Calculated properties

At the HSE level, the (11-20) facet of Na2Ta4O11 in #167 (outermost layer 2 O (out of TaO2), subsurface a half layer of O, 2 Ta, 2 O, Ta (out of TaO2) and 2 O, from the bulk band edges) shows a conduction band minimum below the vacuum level of 3.4 eV.

At the r²SCAN level, HfTa4Mo5 in #123 shows a ħω_p of 6.70 eV, a root-mean-square Fermi velocity of 5.74 ×10⁵ m/s, a λ × ρ0 of 7.11 ×10⁻¹⁶ Ω m², a lowest plasma frequency ωp of 5.51 eV, a largest intraband plasma frequency of 7.22 eV and a ρλ product along the best axis of 6.10 ×10⁻¹⁶ Ω m².

According to PBE0, L12 ScRh3 has a net spin moment of 0.0 μB/atom.

At the r²SCAN level, the (102) surface of ZrCuGeSi in P4/nmm shows a WF of 4.4 eV.

According to MN15-L, post-perovskite magnesium metagermanate in #63 has a median optical excitation energy of 12.27 eV.

According to HSE, NiMnS3 in R-3 has a calculated Eg^dir of 0.74 eV.

At the HSE06 + SOC level, LaYCu2O2Te2 in P4mm shows a thermoelectric power of the undoped crystal at 900 K with density-of-states scattering of 468 uV/K.

At the r²SCAN level, SrPt6Ga4 in P-6m2 shows a shear modulus G of 52.5 GPa, a Young's modulus E of 142 GPa, a Poisson's ratio σ of 0.36, a theoretical density of 13.9 g cm⁻³, a K of 165 GPa and a universal anisotropy factor AU of 0.02.

According to r2SCAN+rVV10, C16H13ClOS in Cc has a magnitude of CQ(S) of 37.0 MHz, a highest S NQR frequency of 20.4 MHz, a Cl-site Vzz of 34.1 ×10²¹ V/m², a quadrupole asymmetry parameter for chlorine of 0.14, a magnitude of CQ(Cl) of 67.4 MHz and a highest Cl NQR frequency of 33.8 MHz.

At the HSE level, Sr3LaBi3 in #161 shows a calculated band gap of 0.7 eV.

At the r²SCAN level, Nd(HCO2)3 (neodymium(III) formate) in #160 shows an electron–LO-phonon coupling constant αe of 3.80, a polaron binding energy E_pol (electron) of 204 meV, a conduction-band polaron mass of 3.2 m0 and an average ħω_LO of 51 meV.

According to HSE, electrons in beta-PrZnPO in R-3m has a S at carrier concentration 1e+18 cm⁻³ and T = 600 K of -667 uV/K, a S at carrier concentration 1e+19 cm⁻³ and T = 600 K of -469 uV/K, a S at carrier concentration 1e+20 cm⁻³ and T = 600 K of -276 uV/K and a S at carrier concentration 1e+21 cm⁻³ and T = 600 K of -105 uV/K.

According to PET-MAD-S 1.6 (machine-learned potential), CuInTe2 (copper indium ditelluride) in #160 has a GH of 18.03 GPa, a Hill-averaged Young's modulus of 47.76 GPa, an energy difference ΔE with respect to the I-42d phase of 43.58 meV/atom, a νH of 0.324, a polycrystalline longitudinal sound velocity of 3.408 km/s and a polycrystalline transverse sound velocity of 1.738 km/s. As measured, CuInTe2 (I-42d) has a longitudinal speed of sound of 3.52 km/s (at room temperature, by ultrasonic pulse-echo, on a polycrystal) and a transverse speed of sound of 1.853 km/s (polycrystal, 295 K, ultrasonic pulse-echo). As measured, CuInTe2 (chalcopyrite, I-42d) has a Young's modulus of 64 GPa (ultrasound). As measured, CuInTe2 (I-42d) has a Poisson's ratio of 0.313.

According to r²SCAN, Pd2NiSi in #63 has a shortest Ni–Si bond length of 2.30 angstrom and a shortest Pd–Si bond length of 2.46 angstrom.

According to r2SCAN+rVV10, CuZn(110) deposited on W-terminated WC(0001) has a separation work of 3.92 J/m^2, an adhesion energy Wad (capped at twice the metal's surface energy) of 3.23 J/m^2, a Young's contact angle of 0 degrees and a film–substrate separation of 2.20 angstrom.

According to r2SCAN+rVV10, cubic ThN(100) with a cubic VN(100) overlayer has an ideal work of separation (W_sep) of 1.92 J/m^2, a shortest interatomic distance across the interface of 2.51 angstrom and a contact potential difference Φ(VN) − Φ(ThN) of 1.42 eV.

According to GGA-PBEsol, CaInCrF6 in #149 has a theoretical density of 3.441 g cm⁻³, a mean NN distance of 2.044 angstrom, a unit cell dimension a of 5.631 angstrom and an average Cr-site bond length (6 nearest neighbors) of 1.916 angstrom.

According to r2SCAN+rVV10, KBiGa2I6 in #146 has a K-site Vzz of 0.083 ×10²¹ V/m², a quadrupole asymmetry parameter for potassium of 0.00, a magnitude of CQ(K) of 0.122 MHz, a highest K NQR frequency of 0.061 MHz, a Bi-site Vzz of -0.61 ×10²¹ V/m² and a quadrupole asymmetry parameter for bismuth of 0.00.

At the r2SCAN+U level, Sr2MnHfO6 in I4/m shows an effective mass of electrons of 0.66 m0.

According to r²SCAN, Rb3Ca2PaO6 in #12 has a distance to the convex hull of 0.0 meV/atom, a cohesive energy Ec of 5.32 eV/atom, a theoretical density of 5.26 g cm⁻³ and a formation energy with SOC of -2.848 eV/atom.

At the r²SCAN level, the (201) surface of BaHf2S4 in P21/m shows a surface energy per unit area of 0.5 J/m^2.

According to r²SCAN, Ti2Rh5Ga in Pbam has a Ti 3d contribution to N(EF) in states per eV per Ti atom of 0.26, a Rh 4d contribution to N(EF) in states per eV per Rh atom of 0.68, a Ga 4s contribution to N(EF) in states per eV per Ga atom of 0.016 and a Ga 4p contribution to N(EF) in states per eV per Ga atom of 0.18.

According to GGA-PBEsol, RuNi5Cu2 in #187 has a theoretical density of 9.709 g cm⁻³, a mean NN distance of 2.465 angstrom, a unit cell dimension a of 2.510 angstrom, a lattice constant c of 16.35 angstrom and an average Ni-site bond length (12 nearest neighbors) of 2.482 angstrom.

At the rVV10 level, CsCl-type cobalt monosilicide (FM) shows a net spin moment of 0.3 μB/atom.